First-principles data

- trigonal Au₂LaP₂Sr in P-3m1, No. 164, -1.2% uniaxial strain along [11-20]: HSE12s volume 22.6 Å³ per atom
- cubic AlCo₂Ge in Fm-3m, No. 225: r2SCAN volume 11.5 Å³ per atom
- tetragonal FeNi₂Ta in I4/mmm, No. 139: BEEF-vdW volume 12.7 Å³ per atom
- trigonal Ga₂HfS₆Zn in P-31m, No. 162: r2SCAN+rVV10 volume 18.6 Å³ per atom
- tetragonal In₃Pu in P4/mmm, No. 123: PBEsol (remark: not the ground state) volume 24.0 Å³ per atom
- rhombohedral HgSSnTe in R3m, No. 160: r2SCAN volume 26.3 Å³ per atom
- tetragonal Mg₂Sc₂Tc in I4/mmm, No. 139: r2SCAN volume 20.9 Å³ per atom
- tetragonal Cl₄Fr₂In in I4/mmm, No. 139: r2SCAN+rVV10 volume 35.7 Å³ per atom
- cubic CuPdScZr in F-43m, No. 216: r2SCAN volume 17.8 Å³ per atom
- chalcocyanite (CuO₄S): SCAN volume 11.2 Å³ per atom [experiment: volume = 11.36 Å³/atom (diffraction)]
- tetragonal FeO₄Rh in I4₁md, No. 109: r2SCAN (remark: doubtful) volume 9.6 Å³ per atom
- monoclinic AgCeO₅V in C2/c, No. 15: r2SCAN volume 16.6 Å³ per atom
- hexagonal Ga₃IrLa₈ in P6₃mc, No. 186: r2SCAN volume 30.2 Å³ per atom
- hexagonal GaPdSr in P6₃/mmc, No. 194: r2SCAN volume 24.6 Å³ per atom
- cubic Al₂RuTi in Fm-3m, No. 225: r2SCAN+D3(BJ)-ATM volume 14.3 Å³ per atom
- orthorhombic As₃BaPd₅ in Cmcm, No. 63: r2SCAN volume 19.0 Å³ per atom
- rhombohedral Au₂Ba₆PdPt in R3, No. 146: r2SCAN volume 41.8 Å³ per atom
- monoclinic Ba₂BiO₆Ta in C2/m, No. 12, +2% uniaxial strain along [100]: PET-MAD-S 1.6 (machine-learned potential) volume 15.9 Å³ per atom
- rhombohedral B₇NP₆ in R3m, No. 160: r2SCAN volume 10.9 Å³ per atom
- AlP in P42/mnm: BLYP volume 22.5 Å³ per atom
- monoclinic Ba₂GaNi₂ in C2/c, No. 15: r2SCAN volume 25.4 Å³ per atom
- cubic Fe₃In₃Sn₄ in Im-3m, No. 229: r2SCAN volume 20.9 Å³ per atom
- rhombohedral Au₂CaMo₄ in R-3m, No. 166: r2SCAN volume 18.9 Å³ per atom
- CaCu2Au3 in P6/mmm: PBEsol volume 18.0 Å³ per atom
- tetragonal CdPt₅Sb in P4/mmm, No. 123: TM volume 17.1 Å³ per atom
- tetragonal Ga₃Ni₄Zn in P4/mmm, No. 123: r2SCAN volume 11.8 Å³ per atom
- monoclinic HgNa₂SSe₃Sn in Cm, No. 8: PET-MAD-S 1.6 (machine-learned potential) volume 29.8 Å³ per atom
- orthorhombic GeHf₂O₈Si in C222, No. 21: r2SCAN volume 11.7 Å³ per atom
- Zr₅Ag₀.₂₁₄Al₀.₇₈₆Sb₃ in P6₃/mcm, No. 193, random solid solution: r2SCAN volume 21.3 Å³ per atom
- V2AlC MAX phase in P63/mmc: r2SCAN+rVV10 volume 11.8 Å³ per atom
- monoclinic C₄Nb₅Ti in C2/m, No. 12: r2SCAN volume 12.9 Å³ per atom
- orthorhombic ordered HgTe₀.₇₅Se₀.₂₅ in Pmn2₁, No. 31: r2SCAN+rVV10 volume 33.3 Å³ per atom